Computed values

According to a learned potential, on a structure that the potential relaxed and DFT didn't, MgCoGe2 in Cmcm has a volume by a learned potential, on a structure that it relaxed and DFT didn't of 15.15 Å³ per atom, a formation energy by a learned potential, on a structure that it relaxed and DFT didn't of -0.209 eV per atom and an energy above rivals by a learned potential, on a structure that it relaxed and DFT didn't of 49 meV per atom.

At the a learned potential, on a structure that the potential relaxed and DFT didn't level, Ba₂PdTe in R-3m, no. 166 shows a volume by a learned potential, on a structure that it relaxed and DFT didn't of 37.95 Å³ per atom, a formation energy by a learned potential, on a structure that it relaxed and DFT didn't of -1.235 eV per atom and an energy above rivals by a learned potential, on a structure that it relaxed and DFT didn't of 100 meV per atom.

According to a learned potential, on a structure that the potential relaxed and DFT didn't, Y₂WO₆ in Pca2₁, no. 29 has a volume by a learned potential, on a structure that it relaxed and DFT didn't of 13.00 Å³ per atom, a formation energy by a learned potential, on a structure that it relaxed and DFT didn't of -3.292 eV per atom and an energy above rivals by a learned potential, on a structure that it relaxed and DFT didn't of 62 meV per atom. When Y2WO6 (P2/c) is measured, the formation enthalpy is -2929 kJ/mol. When Y2WO6 (P212121) is measured, the volume is 13.01 Å³/atom (diffraction).

At the a learned potential, on a structure that the potential relaxed and DFT didn't level, BaCu3S3 in P63/m shows a volume by a learned potential, on a structure that it relaxed and DFT didn't of 18.47 Å³ per atom, a formation energy by a learned potential, on a structure that it relaxed and DFT didn't of -0.825 eV per atom and an energy above rivals by a learned potential, on a structure that it relaxed and DFT didn't of 95 meV per atom.

At the a learned potential, on a structure that the potential relaxed and DFT didn't level, Li₆NiZn₂Si₃ in P3m1, no. 156 shows a volume by a learned potential, on a structure that it relaxed and DFT didn't of 12.80 Å³ per atom, a formation energy by a learned potential, on a structure that it relaxed and DFT didn't of -0.292 eV per atom and an energy above rivals by a learned potential, on a structure that it relaxed and DFT didn't of 26 meV per atom.

At the a learned potential, on a structure that the potential relaxed and DFT didn't level, P₂O₅ in P321, no. 150 shows a volume by a learned potential, on a structure that it relaxed and DFT didn't of 12.39 Å³ per atom, a formation energy by a learned potential, on a structure that it relaxed and DFT didn't of -2.185 eV per atom and an energy above rivals by a learned potential, on a structure that it relaxed and DFT didn't of 72 meV per atom. When P2O5 (Pnma) is measured, the volume is 11.50 Å³/atom (233 K, diffraction). When P4O10 (phase not stated) is measured, the formation enthalpy is -720 kcal/mol (298 K, relative to white phosphorus).

At the a learned potential, on a structure that the potential relaxed and DFT didn't level, HfNiP₈ in P-31c, no. 163 shows a volume by a learned potential, on a structure that it relaxed and DFT didn't of 15.86 Å³ per atom, a formation energy by a learned potential, on a structure that it relaxed and DFT didn't of -0.429 eV per atom and an energy above rivals by a learned potential, on a structure that it relaxed and DFT didn't of 20 meV per atom.

At the a learned potential, on a structure that the potential relaxed and DFT didn't level, Li₂Pt₂CuZn in P-6m2, no. 187 shows a volume by a learned potential, on a structure that it relaxed and DFT didn't of 12.83 Å³ per atom, a formation energy by a learned potential, on a structure that it relaxed and DFT didn't of -0.410 eV per atom and an energy above rivals by a learned potential, on a structure that it relaxed and DFT didn't of 48 meV per atom.

At the a learned potential, on a structure that the potential relaxed and DFT didn't level, NaAlWO4F2 in P21/c shows a volume by a learned potential, on a structure that it relaxed and DFT didn't of 12.34 Å³ per atom, a formation energy by a learned potential, on a structure that it relaxed and DFT didn't of -2.816 eV per atom and an energy above rivals by a learned potential, on a structure that it relaxed and DFT didn't of 90 meV per atom.

According to a learned potential, on a structure that the potential relaxed and DFT didn't, Li3Al2Nb3O12 in Pc has a volume by a learned potential, on a structure that it relaxed and DFT didn't of 9.87 Å³ per atom, a formation energy by a learned potential, on a structure that it relaxed and DFT didn't of -2.909 eV per atom and an energy above rivals by a learned potential, on a structure that it relaxed and DFT didn't of 65 meV per atom.

At the a learned potential, on a structure that the potential relaxed and DFT didn't level, KLi₂WO₃F₃ in P2₁/m, no. 11 shows a volume by a learned potential, on a structure that it relaxed and DFT didn't of 13.10 Å³ per atom, a formation energy by a learned potential, on a structure that it relaxed and DFT didn't of -2.751 eV per atom and an energy above rivals by a learned potential, on a structure that it relaxed and DFT didn't of 35 meV per atom.

At the a learned potential, on a structure that the potential relaxed and DFT didn't level, NiN₂H₆Br₂ in Imm2, no. 44 shows a volume by a learned potential, on a structure that it relaxed and DFT didn't of 13.53 Å³ per atom, a formation energy by a learned potential, on a structure that it relaxed and DFT didn't of -0.482 eV per atom and an energy above rivals by a learned potential, on a structure that it relaxed and DFT didn't of 47 meV per atom.

At the a learned potential, on a structure that the potential relaxed and DFT didn't level, MgH₈SO₈ in C2, no. 5 shows a volume by a learned potential, on a structure that it relaxed and DFT didn't of 8.46 Å³ per atom, a formation energy by a learned potential, on a structure that it relaxed and DFT didn't of -1.486 eV per atom and an energy above rivals by a learned potential, on a structure that it relaxed and DFT didn't of 35 meV per atom. Measurements on MgH8SO8 (P21/c) find a volume of 8.84 Å³/atom (diffraction). Measurements on MgH8SO8 (P21/c) find a formation enthalpy of -2495.3 kJ/mol (298 K).